Simulation summary

Compound	Symmetry	Case	Theory	Remark	Volume [A^3/atom]	experiment
CeIr₂P₂	P4/nmm, tetragonal	-	r²SCAN	-	16.5	-
Al₂MgN₄Si	P2₁, monoclinic	-	r2SCAN+rVV10	-	10.4	-
antimonselite (antimony selenide)	-	-	r2SCAN+rVV10	-	29.8	volume = 27.09 Å³/atom (diffraction)
Br₁₂Sb₂Tl₅	C2/m, monoclinic	-	r2SCAN+rVV10	-	34.1	-
Al₃CoCr₂	P4/mmm, tetragonal	-	r²SCAN	not the ground state	13.1	-
EuGe2VO7	C2	-	r2SCAN+U	-	12.6	-
CuGeNi₁₆PSeSn₃Te	I4mm, tetragonal	-	r²SCAN	-	13.0	-
Au₄CuGa	Cmmm, orthorhombic	-	HSE12	doubtful: it relaxed to a cell whose proportions differ from the given one's by over 8%	16.2	-
SeTa₂	P4/nmm, tetragonal	(001) in-plane biaxial strain of +1%	r2SCAN+D3(BJ)	-	18.9	unstrained SeTa2 (P4/nmm): volume = 18.67 Å³/atom (diffraction)
ordered MgS₀.₆Te₀.₄	Imm2, orthorhombic	-	PET-MAD-S 1.6 (machine-learned potential)	-	26.6	-
MgNY₃	Pmmm, orthorhombic	-	r²SCAN	-	23.7	-
AuKSe	Cmcm, orthorhombic	-	r²SCAN	-	30.0	volume = 29.27 Å³/atom (diffraction)
Ag₂BaSi₂	I4/mmm, tetragonal	-	PET-OMAD-S (machine-learned potential)	-	20.9	-
Co₂Ga₅Hf₄	P2/m, monoclinic	-	r²SCAN	-	16.8	-
AgCu₄Ir	P3m1, trigonal	uniaxial [112̄0] strain of +2%	SevenNet-l3i5 (machine-learned potential)	-	13.6	-
AuAg2In	I-4m2	-	r²SCAN	-	18.3	-
C₁₆H₁₀Br₂O₃	P1̄, triclinic	-	r2SCAN+rVV10	-	11.8	-
InO₃Si	P3̄1m, trigonal	-	SevenNet-0 (machine-learned potential)	-	14.0	-
SnGeO3	R3m	-	BEEF-vdW	-	12.4	-
Al₂Co₃PtRu₂	Pmmm, orthorhombic	-	MACE-MPA-0 (machine-learned potential)	-	12.9	-
NaPS₄Tl₂	I4̄2m, tetragonal	-	r2SCAN+rVV10	-	24.7	-
ilmenite-type CuO₃V	R3̄, rhombohedral	uniaxial [0001] strain of +3%	MACE-MPA-0 (machine-learned potential)	-	10.7	-
C₂₁H₁₄N₂OS	P1̄, triclinic	-	r2SCAN+rVV10	-	10.0	-
AlGaO₂S₂Zn	C2, monoclinic	-	B1WC	-	16.1	-